Calculated properties

At the r²SCAN + SOC level, Rh2Se3 (Pbcn) (remark: The undoped crystal's own electrons and holes change the coefficient by 10 μV/K or more up to 10²⁰ per cm³ at 300 K, up to 10²⁰ at 600 K and up to 10²¹ at 900 K, and the second set's often at heavier doping and lower temperature too. Those values, of which some even have their sign reversed, hang on the overlap, and on giving electrons and holes the same relaxation time. r2SCAN can close a real gap. HSE06 gives these bands a gap of 0.20 eV) shows an undoped c-axis Seebeck coefficient at 300 K of -7 μV/K, an undoped c-axis Seebeck coefficient at 600 K of -4 μV/K and an undoped c-axis Seebeck coefficient at 900 K of -7 μV/K. At the r²SCAN+rVV10 level, Zn3Sb2O8 (P21/c) shows a shear modulus G of 32 GPa and an elastic modulus (E) of 86 GPa. At the r²SCAN+rVV10 level, monolayer h-BN on Ru(11-20) shows an ideal work of separation (unrelaxed) of 1.200 J m⁻², an interfacial spacing of 2.293 Å, a contact work function of 4.434 eV and a vacuum level shift on adding the 2D layer of -0.745 eV. At the r²SCAN level, Lu (P63/mmc) shows a cohesion energy of 4.31 eV per atom. In experiments on Lu (P63/mmc), the cohesive energy is 428 kJ/mol (hcp). At the HSE level, MoCa2O4 (Pbam) (remark: without LO-TO splitting) shows a highest optical phonon frequency at Γ of 676 cm-1. At the r²SCAN level, Sn2Pb2Se3Te (Cm) shows an atomic volume of 30 Å^3/atom. At the r²SCAN level, Ba7SiO13B3Br (P63mc) shows a zz component of the Si electric-field-gradient tensor in its principal axis system of -0.74 ×10²¹ V/m², a Si quadrupolar asymmetry parameter ηQ of 0.00, a zz component of the B electric-field-gradient tensor in its principal axis system of 2.57 ×10²¹ V/m², a B quadrupolar asymmetry parameter ηQ of 0.17, an abs(CQ) for B of 2.52 MHz and a highest nuclear quadrupole resonance frequency of boron of 1.27 MHz. According to r²SCAN+U, double perovskite MnNiLa2O6 (P21/c) (T = 300 K) has a grain-interior phonon thermal conductivity parallel to a at 100 nm grain size of 3.2 W/m-K, a lattice thermal conductivity along the b axis within a single 100 nm grain of 3.1 W/m-K and a κL ∥ c (within one 100 nm grain) of 2.8 W/m-K. According to LDA, LaBiAl2O6 (Imm2) (+1.5% uniaxial strain along [100]) has an atomic volume of 11 Å^3/atom. At the r²SCAN level, GaLiSeS (Cc) shows a stiffness matrix element C11 of 69.1 GPa, a stiffness matrix element C12 of 21.2 GPa, a stiffness matrix element C13 of 38.4 GPa, a stiffness matrix element C22 of 69.0 GPa, a stiffness matrix element C23 of 38.6 GPa and a stiffness matrix element C33 of 62.3 GPa. According to GGA-PBEsol, In2Ti6O (Fm-3m) (remark: without LO-TO splitting) has a highest optical phonon frequency at Γ of 434 cm-1. According to r²SCAN, Pd9Sn2Sb (P4/mmm) has a density of states at the Fermi level with spin-orbit coupling of 0.30 per eV per atom. According to r²SCAN+U, Rb2CuCo3F12 (P-1) has a dNN(Co–F) of 1.84 Å, a dNN(Cu–F) of 1.88 Å and a dNN(Rb–F) of 2.99 Å. At the r²SCAN level, Na2HTeSO5F3 (P21/c) shows an energy offset between the first and second valence bands of 0.00 eV. At the PBEsol+DMFT level, ZnCoZr (Cmcm) shows a largest local d moment surviving at long times in the paramagnet of 0.078 Bohr magnetons, a highest instantaneous on-site magnetic moment of the d electrons of 1.409 Bohr magnetons and a quasiparticle mass renormalization of 1.173. At the r²SCAN level, a neutral Mg-site vacancy (v(Mg)) in VMgO2 (P2/c) shows a vacancy-induced Δμ_tot of 0.02 Bohr magnetons. According to r²SCAN, AgAuF6 (R-3) has a bulk modulus of 8 GPa. At the r²SCAN level, Mg2SbS (R-3m) shows a Re εr at 633 nm wavelength of -1.9 and an imaginary relative permittivity (2nk) at 633 nm of 4.9. According to GGA-PBEsol, GaN (P42/mnm) has a lowest Γ-point phonon frequency excluding acoustic modes (imaginary reported as negative) of 76.76 cm-1, an average lattice thermal conductivity at 300 K of 138.7 W/m-K, a phonon thermal conductivity κph in the plane normal to c at 300 K of 125.2 W/m-K, a c-axis component of the lattice thermal conductivity tensor at 300 K of 165.8 W/m-K and a lattice thermal conductivity (κxx + κyy + κzz)/3 at 300 K with one isotope per element of 149.4 W/m-K. When GaN (P63mc) is measured, the thermal conductivity is 195 W/(m K) (300 K, handbook value), the thermal conductivity is 2 W/(cm K) (single crystal, 1e+18 carriers per cm³, in the basal plane, 298 K, n-type, laser flash) and the thermal conductivity is 2 W/(cm K) (single crystal, 1e+18 carriers per cm³, along c, 298 K, n-type, laser flash). At the r²SCAN+rVV10 level, HgNa4P2 (R-3m) shows a conduction-band density-of-states effective mass of 2.1 m_e, an effective conduction band density of states (300 K) of 7.4e+19 cm⁻³, an energy offset of the second conduction band from the first of 1.43 eV, an effective mass (holes) of 1.4 m_e, a hole DOS effective mass of 3.4 m_e and an effective DOS Nv (T = 300 K) of 1.6e+20 cm⁻³. At the r²SCAN level, RuYGe (Pnma) shows an optical absorption per unit volume of a small spherical particle in water between 400 and 700 nm of 15 μm²/μm³ and an optical absorption per unit volume of a small spherical particle in water between 700 and 1350 nm of 5.4 μm²/μm³. At the r²SCAN+rVV10 with HSE06 band edges level, Si on the Sb site (SiSb) in SrSb2F12 (P-1) (remark: further charges may be stable) shows a number of unpaired electrons in the 0 charge state of 1 and a number of unpaired electrons in the -1 charge state of 0.00. According to r²SCAN+U, Fe3PaB4O12 (P1) has a μ0M of 0.17 T. At the r²SCAN level, langasite-type ZrGa5La3O14 shows a single-axis rms displacement u_rms (La, 298 K) of 0.081 Å, a single-axis rms displacement u_rms (Ga, 298 K) of 0.077 Å, a single-axis rms displacement u_rms (Zr, 298 K) of 0.072 Å and a single-axis rms displacement u_rms (O, 298 K) of 0.100 Å. At the PET-OMat-S (machine-learned potential) level, Co4As3PSeS3 (R3) shows an atomic volume of 15 Å^3/atom. According to r²SCAN+rVV10, the (10-10) surface of Fr2Nd2MgCdPo6 (P3m1) (remark: perhaps lowered by a distortion) has a surface energy σ of 0.4 J m⁻². According to PBEsol+DMFT, Ni14VGe (P4/mmm) has a largest local d moment surviving at long times in the paramagnet of 0.355 Bohr magnetons and a highest instantaneous on-site magnetic moment of the d electrons of 1.901 Bohr magnetons. According to r²SCAN+U+rVV10 shifted to the HSE06 gap, Mn3Sb2O4I4 (Cmce) has a direct absorption onset at α = 1 μm⁻¹ of 3.08 eV, a calculated absorption edge offset above Eg of 0.15 eV, a direct absorption onset at α = 10 μm⁻¹ of 3.63 eV, a direct-transition absorption coefficient α(589 nm) of 0.00 per μm and an ideal solar conversion efficiency of a 0.5 micron thick PV cell without phonon-assisted absorption of 3.8 %. According to r²SCAN+U, Mn3WO6 (R3) (remark: without LO-TO splitting) has a highest optical phonon frequency at Γ of 769 cm-1. According to r²SCAN+rVV10, Fe2Mn7O6 (C2/m) has a magnetic moment per atom of 2.1 Bohr magnetons per atom. At the HSEsol level, a freestanding sheet of TaHf2Se6 (R-3) (layer count 1) (remark: doubtful) shows a mean density of states in a window of roughly ±0.2 eV centred on EF of 0.359 states/eV per atom. According to r²SCAN, a (112)-oriented surface of scheelite-type ReKO4 has a surface energy σ of 0.2 J m⁻².